Within DFT-PBEsol, hexagonal Li3P (P63/mmc) is found to have an entropy (298.15 K) of 80.24 J/(mol K).
In experiments on MgSe (rock salt, Fm-3m), the standard entropy is 62.76 J/(mol K) (298 K). Within DFT-PBEsol, NiAs-type MgSe (P63/mmc) is found to have an entropy (298.15 K) of 64.54 J/(mol K).
Within PET-OMAD-S (machine-learned potential), SiW (P4/nmm, no. 129) is found to have an entropy (298.15 K) of 51.62 J/(mol K).
Within DFT-PBEsol, Ag2PbSe2 (P-3m1, no. 164) is found to have an entropy (298.15 K) of 251.95 J/(mol K).
Within DFT-r2SCAN, ScAgSe2 (P-421m) is found to have an entropy (298.15 K) of 158.48 J/(mol K).
In the lab, OSr (Fm-3m) shows a standard entropy of 54.9 J/(mol K) (298 K). OSr (P63/mmc, no. 194) (relaxed from P63/mmc) was studied in DFT-PBEsol, where its entropy (298.15 K) equals 54.12 J/(mol K).
VSe (P-6m2) was studied in DFT-PBEsol, where its entropy (298.15 K) equals 52.94 J/(mol K).
Within DFT-PBEsol, BiTaTi2 (P4/mmm, no. 123) is found to have an entropy (298.15 K) of 138.08 J/(mol K).
hexagonal GaInO3 was studied in DFT-PBEsol, where its entropy (298.15 K) equals 96.80 J/(mol K).
LuTe (P-6m2) was studied in DFT-r2SCAN, where its entropy (298.15 K) equals 91.08 J/(mol K).
Within PET-OMAD-S (machine-learned potential), MoRh (P4/mmm, no. 123) is found to have an entropy (298.15 K) of 64.00 J/(mol K).
SbTaTi2 (P4/mmm, no. 123) was studied in DFT-PBEsol, where its entropy (298.15 K) equals 126.64 J/(mol K).
Within DFT-PBEsol, PbSn2Te3 (P-3m1) is found to have an entropy (298.15 K) of 310.14 J/(mol K).
2H delafossite CuO2Y was studied in PET-OMAD-S (machine-learned potential), where its entropy (298.15 K) equals 94.60 J/(mol K).
BaPdP (P63/mmc) was studied in DFT-r2SCAN, where its entropy (298.15 K) equals 119.94 J/(mol K).
Within PET-OMAD-S (machine-learned potential), Hf2MnRh (P4/mmm, no. 123) is found to have an entropy (298.15 K) of 137.72 J/(mol K).
Within DFT-r2SCAN, alpha-N2SZr2 is found to have an entropy (298.15 K) of 96.25 J/(mol K).
As measured, Bi2O2Se (I4/mmm) has a standard entropy of 179.9 J/(mol K) (298 K, temperature dependence of measured decomposition pressure). Bi2O2Se (I4/mmm, no. 139) (P = 5 GPa) was studied in DFT-r2SCAN, where its entropy (298.15 K) equals 161.55 J/(mol K).
Within DFT-PBEsol, AgCaP (P63/mmc, no. 194) is found to have an entropy (298.15 K) of 105.36 J/(mol K).
Within DFT-r2SCAN, CdMgO2 (R-3m, no. 166) is found to have an entropy (298.15 K) of 82.40 J/(mol K).
AlN3Sc2 (P-3m1, no. 164) was studied in DFT-PBEsol, where its entropy (298.15 K) equals 84.12 J/(mol K).
Al2GeZr (I4/mmm, no. 139) was studied in DFT-r2SCAN, where its entropy (298.15 K) equals 113.56 J/(mol K).
Within PET-OMAD-S (machine-learned potential), N2TaZr (P-3m1, no. 164) is found to have an entropy (298.15 K) of 81.96 J/(mol K).
PtB (P-3m1) was studied in PET-OMAD-S (machine-learned potential), where its entropy (298.15 K) equals 49.70 J/(mol K).